| crystal | symmetry | theory | remark | average volume per atom [Å3/atom] | lab value |
|---|---|---|---|---|---|
| Al5InGa2Sb4As4 | P1 | PBEsol | - | 27 | - |
| Al15Mg2La2 | R-3m, #166 | r2SCAN | - | 19 | - |
| vanadium monoselenide (VSe) | P63/mmc, #194 | r2SCAN | not the ground state | 19 | volume = 16.59 Å³/atom (diffraction) |
| Cr3Sc2S12 | P321, #150 | r2SCAN | - | 21 | - |